Simulation summary

pyrargyrite (Ag3SbS3) | r2SCAN+rVV10 | ΔE_f: -0.20 eV per atom; vs measured: formation enthalpy -141 kJ/mol (298 K, EMF)
NaPO3NH3 (P6_3, No. 173) | r2SCAN (remark: signs depend on the cell's orientation) | SHG coefficient d33: -0.66 pm/V | SHG coefficient d31: -0.41 pm/V
(001) CoCuBe surface (P4/mmm, No. 123) | PBEsol | surface energy σ: 1.98 J m⁻²
BaTiO3 (C222_1, No. 20), As_O (site 5 of 5), 1 in every 18 substituted | HSE06 (remark: doubtful: it includes the strain energy of another functional's geometry) | ΔE_sub: 7.40 eV
CoRhSi (P4/nmm, No. 129) | r2SCAN | interband contribution to ε_2 at 3 eV: 16 | interband contribution to ε_2 at 5 eV: 8.9
Rb2GdScO4 (P2/m) | an estimate of Ce³⁺'s light (PBEsol ΔSCF and a learned potential's force constants) | estimated Stokes shift for trivalent cerium: 0.25 eV | est. emission FWHM per band (Ce³⁺ doublet, 300 K): 217 meV
La6GeSi2Br3 (C2/m, No. 12) | r2SCAN+rVV10 | average Bader volume of La: 25.2 Å³ | average Bader volume of Ge: 36.4 Å³ | average Bader volume of Si: 35.9 Å³ | average Bader volume of Br: 34.4 Å³
ScTiB4 (Immm) | r2SCAN | resistivity ρ at 300 K: 7.5 μΩ cm
BiInO3 (R-3) | r2SCAN | mean atomic volume: 14.3 A^3/atom; vs measured: BiInO3 (Pna21): volume 13.99 Å³/atom (diffraction)
Rb2C3O3N3H (Cmcm, No. 63) | r2SCAN | electron effective mass m_e* along the b direction: 1.3 mₑ | c-axis electron effective mass: 6.0 mₑ
LiMg26Se26I (F-43m, No. 216) | HSEsol | calculated bandgap energy: 3.32 eV
cotunnite-type BaBrCl | r2SCAN+rVV10 | root-mean-square displacement of Ba along one axis at 298 K: 0.151 Å | root-mean-square displacement of Br along one axis at 298 K: 0.151 Å | root-mean-square displacement of Cl along one axis at 298 K: 0.168 Å
Ag5AuF8 (I-4, No. 82) | r2SCAN (remark: signs depend on the cell's orientation) | piezoelectric coefficient d14: -5.7 pC/N | piezoelectric coefficient d15: -22.3 pC/N | piezoelectric coefficient d31: -13.2 pC/N | piezoelectric coefficient d36: -24.4 pC/N
AlBO3 (C2/c, No. 15) | r2SCAN+U | density ρ: 3.81 g/cc
YInTe3 (Ama2, No. 40) | r2SCAN+rVV10 | energy above the convex hull: 41 meV atom⁻¹ | E_coh per atom: 3.91 eV per atom | density ρ: 5.16 g/cc | SOC-corrected formation energy: -1.005 eV per atom
AgCuCdSiSe4 (I-4, No. 82) | r2SCAN+rVV10 | B_0: 63 GPa
Ge(NH3)2F4 (P21/c) | r2SCAN+rVV10 | VB1–VB2 splitting: 0.01 eV
Sn4Si3Ge5 (Cm, No. 8) | LAK | mean density of states in a window of roughly ±0.4 eV centred on E_F: 0.046 states/eV per atom
C9H12N2O4 (P2_1, No. 4) | r2SCAN | band gap E_g neglecting spin-orbit coupling (r2SCAN): 2.96 eV
Mn2VTe4 (C2/m, No. 12) | r2SCAN | Mn 3d partial density of states at the Fermi level per eV per Mn atom: 0.12 | V 3d partial density of states at the Fermi level per eV per V atom: 0.78 | Te 5s partial density of states at the Fermi level per eV per Te atom: 0.009 | Te 5p partial density of states at the Fermi level per eV per Te atom: 0.38
alpha-Mg2V2O7 (P2_1/c, No. 14) | r2SCAN+U | a-axis lattice thermal conductivity κ_lat at 300 K (r2SCAN+U, phonon BTE): 6.62 W/(m K) | lattice thermal conductivity along the b axis at 300 K (BTE, r2SCAN+U): 7.42 W/(m K) | c-axis lattice thermal conductivity at 300 K from the Boltzmann transport equation with r2SCAN+U: 6.60 W/(m K) | lattice thermal conductivity along the most conductive direction at 300 K (BTE, r2SCAN+U): 7.42 W/(m K) | mean free path at which the normalized cumulative κ_ph reaches 0.5 at 300 K in r²SCAN+U BTE calculations: 53.0 nm | average lattice thermal conductivity of the isotopically pure crystal at 300 K (BTE, r2SCAN+U): 6.97 W/(m K)
CuPdSbSe3 (P2_12_12_1, No. 19) | r2SCAN | ΔE_f: -0.33 eV per atom
Pt5Al3 (Cmmm, No. 65) | EAM (force field) (remark: doubtful: it relaxed to a cell whose proportions differ from the given one's by over 8%) | lowest zone-centre optic mode frequency (negative when imaginary): 67.61 cm-1
Zr2B3 (Cmcm) | r2SCAN | mean atomic volume: 11.6 A^3/atom
Nb2O3F3 (R-3m) | r2SCAN | density ρ: 3.87 g/cc | energy relative to competing phases: -30 meV atom⁻¹ | E_coh per atom: 6.14 eV per atom | density of states at the Fermi level: 0.31 per eV per atom
TlFeO2 (P2_1, No. 4) | HSE06 | calculated bandgap energy: 3.44 eV
CrVO2Br2 (Pmm2) | r2SCAN+U+rVV10 | in-plane hole effective mass: 2.3 mₑ | valence band DOS mass: 2.0 mₑ | effective density of states for holes at T = 300 K: 7.1e+19 cm^-3 | spacing between the uppermost valence band and the next one of like spin: 0.23 eV | magnitude of the VBM offset between spin channels: 1.13 eV
Ti3GaC2 (P63/mmc) | r2SCAN + SOC (remark: The undoped crystal's own electrons and holes change the coefficient by 10 μV/K or more up to 10²¹ per cm³ at 300 K, up to 10²¹ at 600 K and up to 10²¹ at 900 K, and the second set's often at heavier doping and lower temperature too. Those values hang on the overlap, and on giving electrons and holes the same relaxation time. r2SCAN can close a real gap. HSE06 gives these bands no gap) | S (undoped, 300 K): 13 μV K⁻¹ | S (undoped, 600 K): 21 μV K⁻¹ | S (undoped, 900 K): 26 μV K⁻¹
BaAuIn6 (P4/mmm) | r2SCAN | ⟨q_Bader⟩(Ba): 1.25 e | ⟨q_Bader⟩(Au): -1.05 e | ⟨q_Bader⟩(In): -0.03 e
Mn2MoAl (Fm-3m, No. 225) | r2SCAN + SOC | Mn orbital moment for magnetization along the a axis: 0.007 Bohr magnetons | Mo orbital moment for magnetization along the a axis: -0.011 Bohr magnetons
YThB5 (Pc, No. 7) | r2SCAN | density ρ: 6.77 g/cc | E_coh per atom: 6.46 eV per atom | density of states at the Fermi level: 0.29 per eV per atom
C14H14S2 (P21) | r2SCAN+rVV10 | electron effective mass m_e* along the b direction: 5.7 mₑ | electron m* at 5° relative to [101]: 17 mₑ | electron effective mass at 29° from the a axis: 24 mₑ